Calculated properties

Task: estimate the r2SCAN+rVV10 and r2SCAN result for Cd4Se3S (Pmn21).
Answer: position of the strongest Raman peak 167 cm-1, percent of the area under the Raman spectrum due to the strongest band 15, scattering efficiency of the strongest Raman line 32 ×10⁻⁹ per cm per sr, summed Raman efficiency ΣS_i (all peaks) 210 ×10⁻⁹ per cm per sr and average ion-clamped dielectric constant 6.12

Q: What does DFT (r2SCAN) give for Na2CrNpSe4 (#10)?
A: The magnetic moment is 0.88 μB/atom.

Task: estimate the r2SCAN+DMFT at 600 K with a fixed double counting result for KNiCoSe2 (#119) (double counting: fixed, bands: r2scan, kelvin: 600).
Answer: magnetic-ion contribution to the states at the poorer edge of the DMFT gap (0 if there is no gap or a wide band sets it) 0.00 %

Q: What does DFT (r2SCAN) give for Ba2YFe3O8 (#123) (-1.5% (100) biaxial strain)?
A: The DOS near E_F (about ±0.4 eV) is 0.187 states/eV per atom, the spin polarization P close to the Fermi level is -48.49 %, the largest on-site spin moment is 4.030 Bohr magnetons, the E(ε) − E(0) is 3.108 meV per atom and the mean in-plane normal stress in the tension-positive convention is -2.915 GPa.
Experiment gives unstrained Ba2YFe3O8 (P4/mmm) an ordered moment of 3.8 μB (for Fe, 10 K, neutron diffraction).

Task: estimate the hybrid DFT (HSE06) result for ordered LiI0.5Br0.5 (#156).
Answer: computed band gap E_g 5.17 eV

Task: estimate the AK13 result for MgHfF6 (C2/m) (remark: doubtful).
Answer: hole effective mass (harmonic mean over directions) 4.108 m_e

Q: What does PET-MAD-S 1.6 (machine-learned potential) give for CaAgCuSi2 (I-4m2)?
A: The shear modulus (VRH average) is 46.06 GPa, the E_VRH is 116.9 GPa, the elastic tensor component C11 is 139.8 GPa, the elastic tensor component C12 is 39.02 GPa, the elastic tensor component C13 is 64.11 GPa and the elastic tensor component C33 is 151.0 GPa.

Q: What does r2SCAN+rVV10 give for KIn(C2O4)2·4H2O (#88)?
A: The cell volume per atom is 10.2 Å³/atom.
In experiments on it, the volume is 10.54 Å³/atom (diffraction).

Task: estimate the DFT (r2SCAN) result for BaZnGa2Ge (#44).
Answer: G 36.6 GPa, Young's modulus E 90.2 GPa, Poisson's ratio σ 0.23, mass density 6.25 g/cm^3, bulk modulus 55.9 GPa and A_U 0.15

Q: What does hybrid DFT (HSE06) give for Ba2Mg2GeSi (#99)?
A: The computed band gap E_g is 0.00 eV.

Task: estimate the DFT (r2SCAN) result for Tb2Au5F21 (#2).
Answer: average QTAIM charge of Tb 2.44 e, average QTAIM charge of Au 1.59 e and average QTAIM charge of F -0.61 e

Q: What does DFT (r2SCAN) give for zinc orthogermanate (Zn2GeO4) (#91)?
A: The rms displacement of Zn along c at 298 K is 0.076 angstrom, the r.m.s. amplitude of thermal vibration of Zn transverse to the c-axis at T = 298 K is 0.073 angstrom, the rms displacement of Ge along c at 298 K is 0.058 angstrom, the r.m.s. amplitude of thermal vibration of Ge transverse to the c-axis at T = 298 K is 0.058 angstrom, the rms displacement of O along c at 298 K is 0.071 angstrom and the r.m.s. amplitude of thermal vibration of O transverse to the c-axis at T = 298 K is 0.069 angstrom.